Gd2ZrO5 (Cmcm) | r2SCAN and HSE06 | electronic permittivity 3.54 | ionic permittivity 9.37 | refractive index 1.88 | birefringence 0.046 | reflectance below the gap 0.094 | electronic polarisability 14.2 Å³ per formula unit
K6O2Se (P-31m) | mBJ | mean electron mass 0.59 electron masses
MgHfIrAl (F-43m, cubic) | DFT-r2SCAN (remark: signs depend on the cell's orientation) | piezoelectric stress coefficient (e14) 1.22 C/m²
Ni5GaS (P4/mmm) | DFT-r2SCAN | mean Bader basin volume (Ni) 10.9 Å³ | mean Bader basin volume (Ga) 11.2 Å³ | mean Bader basin volume (S) 13.3 Å³
KLuSiS4 (P2_1, monoclinic) | r2SCAN shifted to the HSE06 gap | refractive index at long wavelengths 2.14 | electronic permittivity 4.56 | refractive index at 589 nm 2.21 | birefringence at long wavelengths 0.090 | birefringence at 589 nm 0.105 | Abbe number 22
(10-10) hexagonal Li3P surface (P6_3/mmc, hexagonal), terminated by half a layer of Li, with Li2P beneath, from the bulk band edges | DFT-HSE06 | surface electron affinity 1.98 eV
RbFeS2 (Immm, orthorhombic) | r2SCAN+rVV10 | largest spin moment within a sphere 3.21 μB [measured: RbFeS2 (C2/c): ordered moment = 1.83 μB (for Fe)]
CaLaInSn (F-43m, cubic) | DFT-r2SCAN | nearest neighbours (Ca–In) 3.38 Å | nearest neighbours (Ca–Sn) 3.38 Å | nearest neighbours (La–In) 3.38 Å
Zn8S6TeSe (Pm, monoclinic) | N12-SX | theoretical smallest direct gap 1.874 eV
Sr2AuAsO6 (C2/m, monoclinic) | LMBJ | theoretical smallest direct gap 2.638 eV
ScAl7V24O72 (P-1, triclinic) | DFT-r2SCAN | density 2.83 g/cm³ | energy above competing phases 6 meV/atom | cohesive energy 5.99 eV/atom
HfZrO4 (Pc, monoclinic), complex formed by Ga replacing Hf and Si replacing Hf (GaHf–SiHf), ordered alloy phase | DFT-HSE06 (remark: some electrons of Ga_Hf–Si_Hf(-3) may be the host's own) | metastable transition level above valence band (-2/-3) 4.96 eV | metastable transition level below conduction band (-2/-3) 0.62 eV
SrCu3S3O (Pm, monoclinic) | DFT-r2SCAN | density 4.164 g/cm³ | mean distance to the nearest neighbour 2.177 Å | lattice constant a 6.198 Å | lattice constant b 4.041 Å | lattice constant c 6.936 Å | β of the conventional cell 116.3 °
chalcopyrite ZnSnN2 (I-42d, tetragonal) | r2SCAN+rVV10 | energy of formation -0.14 eV per atom
MnTa2Se4 (C2/m, monoclinic) | DFT-r2SCAN | sizes of spin moments (with spin-orbit coupling, Mn) 4.24 μB
BaAg2Te2 (P-3m1, trigonal) | r2SCAN+rVV10 | volume 30.8 Å³ per atom
Nb3FeRh2 (P4/mmm, tetragonal) | DFT-HSE06 (remark: doubtful) | lowest optical phonon at the zone centre (negative if imaginary) 44.12 cm⁻¹
BaMoO3 (C222_1, orthorhombic) | r2SCAN+U shifted to the HSE06 gap | theoretical onset above band gap 0.13 eV | onset of direct absorption at 10 per μm 1.73 eV | direct absorption at 589 nm 23 per μm | efficiency of an ideal solar cell 0.5 μm thick by direct absorption 29.3 %
NbFe4Zn (F-43m) | DFT-r2SCAN | energy of formation 0.00 eV per atom
CaCTeO5 (Pbca), at 600 K | DFT-r2SCAN | lattice thermal conductivity (a) 1.0 W/(m K) | lattice thermal conductivity (b) 1.3 W/(m K) | lattice thermal conductivity (c) 1.0 W/(m K)
KAg2SbS4 (I-42m) | HSE06 + SOC | undoped Seebeck coefficient (600 K) -398 μV/K | undoped Seebeck coefficient (900 K) -271 μV/K
NH6AsO4 (I-42d, tetragonal) | r2SCAN + SOC | valence spin splitting 9 meV | conduction spin splitting 0.00 meV
Cu2MnO5 (P-1) | DFT-HSE06 | theoretical least direct gap 1.35 eV
IrMn (P4/mmm, tetragonal), +1.5% biaxial strain parallel to (001), zero out-of-plane strain | DFT-HSE06 | theoretical band gap 0.00 eV